Computed values

GdTiTaO6 (space group P312) by r2SCAN+U (remark: without LO-TO splitting) → maximum zone-center phonon frequency (no LO-TO splitting) 760 1/cm
La6AuGa (space group C2/m, monoclinic), In_Ga center, 1 out of 4 by HISS (remark: doubtful: the cells may differ in a second way, such as a distortion that only some of them made, so their differences needn't come from the stated change) → DOS within ~0.4 eV of EF 1.015 states/eV per atom
Mo2BC (space group Cmcm) by r2SCAN0 → cell volume per atom 10.1 A^3/atom
Cu3TaTe3S (space group R3m, rhombohedral) by HSE → computed smallest direct band-gap energy Eg,dir 2.40 eV, computed band gap with SOC 1.60 eV, computed direct gap Eg,dir with spin-orbit coupling included 2.35 eV
MgP2O6 (space group C2/c) by r²SCAN → energy above the convex hull 0.0 meV per atom, cohesive energy (E_coh) 5.43 eV atom⁻¹, ρ_calc 2.86 g/cm^3; vs experimental value: MgP2O6 (amorphous): density = 2.43 g/cm³ (melt-quenched glass)
tungstenite (tungsten disulfide) (space group P6_3/mmc, hexagonal) by r2SCAN+rVV10 → maximum directional lattice thermal conductivity at 300 K from the Boltzmann transport equation with r2SCAN 201.54 W/(m·K), gain in phonon thermal conductivity at 300 K on removing isotope scattering (r2SCAN with a dispersion correction) 36.6 %
LaCo (space group P6_3/mmc, hexagonal) by AM05 (remark: doubtful: the run may have ended in a false, metastable or unconverged electronic or spin state) → DOS within ~0.4 eV of EF 1.086 states/eV per atom, largest local magnetic moment (spin contribution) 0.000 μ_B
MgHgO2 (space group C2/c, monoclinic) by r²SCAN → Fröhlich coupling constant α for electrons 1.26, polaron binding energy for electrons 73 meV, electron polaron effective mass 0.65 m₀, mean LO phonon frequency ωLO 57 meV
MgAl10O16 (space group R3m, rhombohedral), hole-type charge carriers by r2SCAN with spin–orbit coupling (remark: The holes are so heavy that they may hop rather than move in bands, which the calculation assumes) → maximum PF/τ at 300 K 11 ×10¹⁰ W/(m K² s), maximum PF/τ at 600 K 9.8 ×10¹⁰ W/(m K² s), maximum PF/τ at 900 K 10 ×10¹⁰ W/(m K² s)
CuGa2O2(PO4) (space group C2/m) by the study of doping limits (r2SCAN, against HSE06's band edges) → p-type doping limit above the VBM -0.99 eV
SrCaIr4Ge4 (space group Cmmm), +0.5% biaxial strain in the (001) plane by r²SCAN (remark: without LO-TO splitting) → maximum zone-center phonon frequency (no LO-TO splitting) 257 1/cm
Sc3HfSi8 (space group Pmm2) by r²SCAN → orbital-resolved DOS at EF for Sc 3d (eV⁻¹ per Sc atom) 0.44, orbital-resolved DOS at EF for Hf 5d (eV⁻¹ per Hf atom) 0.37, orbital-resolved DOS at EF for Si 3p (eV⁻¹ per Si atom) 0.18
Nb3B4 (space group Immm, orthorhombic), at a temperature of 600 K by r²SCAN → median mean free path of heat-carrying phonons 65 nm, median heat-carrier speed 4.2 km s⁻¹, thermal-conductivity-weighted median phonon lifetime 15 ps
TaBO4(100)/TlBr(110) heterostructure by r2SCAN+rVV10 with HSE06 band edges → VBO (TaBO4 relative to TlBr) -2.18 eV, CBO (TaBO4 relative to TlBr) 1.27 eV
BaCaPtAl (space group R3m, rhombohedral) by r²SCAN → DOS within ~0.4 eV of EF 0.863 states/eV per atom
potassium chloride (KCl) by HSE → computed smallest direct band-gap energy Eg,dir 6.60 eV, computed band gap with SOC 6.56 eV; vs experimental value: band gap = 8.5 eV (NaCl type), band gap = 8.4 eV (rocksalt)
Sc8TeO3 (space group I4mm) by GGA-PBEsol → cell volume per atom 18.6 A^3/atom
Ni9Si2As (space group P4/mmm, tetragonal) by r²SCAN → ρ_calc 8.56 g/cm^3, formation energy with respect to competing phases 22 meV per atom, cohesive energy (E_coh) 4.84 eV atom⁻¹, electronic DOS g(EF) 0.37 per eV per atom
Y3CF3 (space group R-3, rhombohedral) by r²SCAN → electron count per formula unit in the interstitial region 0.33
C13H11CuN3O5S (space group P1, triclinic) by HSE → maximum absolute local magnetic moment on Cu (atomic-sphere integration) 0.73 μ_B
ErTl (space group Pm-3m, cubic) by r²SCAN (remark: metallic, and in good metals electrons carry most of the heat) → Pugh's ductility index (B/G) 3.28, vl 2.74 km s⁻¹, shear sound velocity 1.28 km s⁻¹, average acoustic velocity 1.44 km s⁻¹, Debye temp. 144 K, κph,min 0.33 W/(m·K)
ScFe4B2 (space group Cmmm, orthorhombic) by r²SCAN → magnetic moment 1.21 μ_B/atom
Bi2FeAlO6 (space group R3, rhombohedral) by r2SCAN+U → splitting between the top valence band and the next same-spin band 0.02 eV
Sc2NiGa (space group P4/mmm, tetragonal) by GGA-PBEsol (remark: doubtful: differences from other cells or methods may come from unequal k-meshes, smearings or other settings) → c44 60.72 GPa
Zn4MnTe5 (space group I-4) by r2SCAN+rVV10 → cV(298 K) 0.252 kJ/(kg K)
LaPd2Zn (space group R-3m, rhombohedral) by r²SCAN → n(La 5d) per atom summed over filled states 2.1, normalized first moment of the occupied La 5d projected density of states about EF -2.37 eV, n(La 4f) per atom summed over filled states 0.2, normalized first moment of the occupied La 4f projected density of states about EF -2.32 eV, n(Pd 4d) per atom summed over filled states 9.4, normalized first moment of the occupied Pd 4d projected density of states about EF -3.17 eV
HgCoCl4 (space group P-42c, tetragonal) by r2SCAN+U+rVV10 → energy above the convex hull 80 meV per atom, ρ_calc 4.18 g/cm^3, spin-orbit-corrected formation energy per atom -0.834 eV atom⁻¹
CsAlC2S5O (space group P1) by SevenNet-0 (machine-learned potential) → incompressibility 22 GPa
Mn2Mo3O8 (space group P63mc) by HSE → maximum absolute local magnetic moment on Mn (atomic-sphere integration) 4.19 μ_B; vs experimental value: ordered moment = 4.2 μB (for Mn, 2 K, neutron powder diffraction)
C12H16BN6NaS3 (space group P-1) by r2SCAN+rVV10 → splitting of the top two valence bands 0.18 eV
Pd2TiIn (space group Fm-3m, cubic) by GGA-PBE → cell volume per atom 16.8 A^3/atom
Mo8Tc16AlSi7 (space group Fm-3m, cubic), spin-paired calculation by r²SCAN → cell volume per atom 14.0 A^3/atom